The element lead has a first ionization energy of 7.42 eV.

The first ionization energy of Cm is 5.99 eV.

Phosphorus's first ionization energy is 10.49 eV.

Gold has a first ionization energy of 9.23 eV.

The measured first ionization energy of europium is 5.67 eV.

Tables give the first ionization energy of promethium as 5.58 eV.